Simulation summary

We ran HSE06 hybrid DFT on AgS2Tl in Pmc21 and found that its enthalpy of formation is -0.22 eV atom⁻¹.

We ran r2SCAN meta-GGA on SrCaBe4Si4 in P4/mmm and found that its enthalpy of formation is -0.23 eV atom⁻¹.

When Al3Be2CoTh3 in P-62m is calculated with r2SCAN meta-GGA, the enthalpy of formation is -0.29 eV atom⁻¹.

We ran r2SCAN+rVV10 on Ba2BrN in P-3m1 and found that its enthalpy of formation is -1.50 eV atom⁻¹.

As measured, InPd3 (I4/mmm) has a formation enthalpy of -212.6 kJ/mol (powder, 320 K, liquid-tin solution calorimetry). When InPd3 in P63/mmc is calculated with r2SCAN meta-GGA, the enthalpy of formation is -0.48 eV atom⁻¹.

We ran DFT (PBEsol) on Mo5N8W3 in Pmm2 (Pmm2 site ordering, fraction of unlike pairs = 56%) (remark: doubtful: it includes the strain energy of another functional's geometry) and found that its enthalpy of formation is -0.56 eV atom⁻¹.

When CsHgSbSe3 in Cmc21 is calculated with r2SCAN+rVV10, the enthalpy of formation is -0.63 eV atom⁻¹.

When FNTh in R-3m is calculated with HSE06 hybrid DFT, the enthalpy of formation is -2.99 eV atom⁻¹.

We ran r2SCAN meta-GGA on Al2Co3Fe in P-3m1 and found that its enthalpy of formation is -0.41 eV atom⁻¹.

We ran r2SCAN+D4 on alpha-INZr and found that its enthalpy of formation is -1.68 eV atom⁻¹.

When CdI4Rb2 in Fd-3m is calculated with r2SCAN+rVV10, the enthalpy of formation is -1.23 eV atom⁻¹.

When C4HfNbTa2V2 in Pc ((2+2) SL) is calculated with MACE-MPA-0 (machine-learned potential), the enthalpy of formation is -0.53 eV atom⁻¹.

When Cu2SeTe in P4mm is calculated with r2SCAN meta-GGA, the enthalpy of formation is -0.12 eV atom⁻¹.

We ran rSCAN on AsNb4P2Sb in Pc (remark: doubtful: it includes the strain energy of another functional's geometry) and found that its enthalpy of formation is -0.75 eV atom⁻¹.

We ran r2SCAN meta-GGA on CuKO2 in Cmcm and found that its enthalpy of formation is -1.16 eV atom⁻¹.

When TaTiW2 in Cmm2 is calculated with r2SCAN meta-GGA, the enthalpy of formation is 0.01 eV atom⁻¹.

Measurements on BN (P63/mmc) find a formation enthalpy of -252.5 kJ/mol (hexagonal, 298 K). When BN in P63/mmc is calculated with r2SCAN+rVV10, the enthalpy of formation is -1.40 eV atom⁻¹.

When Cl5PdRb2 in I4/mmm is calculated with HSEsol, the enthalpy of formation is -1.41 eV atom⁻¹.

We ran r2SCAN+rVV10 on I2IrY2 in P-3m1 and found that its enthalpy of formation is -1.21 eV atom⁻¹.

We ran PET-OMAD-S (machine-learned potential) on GaInLi2Te4 in I-4 and found that its enthalpy of formation is -0.58 eV atom⁻¹.

We ran r2SCAN+D4 on GeH4 in C2221 and found that its enthalpy of formation is 0.23 eV atom⁻¹.

In the lab, MgSe (Fm-3m) shows a formation enthalpy of -293 kJ/mol (powder, tabulated experimental enthalpy). We ran r2SCANh on rock-salt MgSe in Fm-3m and found that its enthalpy of formation is -1.50 eV atom⁻¹.

We ran DFT (PBEsol) on C23Cd12Si23 in P3m1 and found that its enthalpy of formation is -0.18 eV atom⁻¹.

We ran r2SCAN meta-GGA on CdF4Li2 in P21/c and found that its enthalpy of formation is -2.81 eV atom⁻¹.